First-principles data

compound & symmetry & theory & cell volume per atom [Å³ per atom] & experiment \\
\hline
PN4H8Cl & Pbcn & r²SCAN+rVV10 & 10 & volume 10.32 Å³/atom (diffraction) \\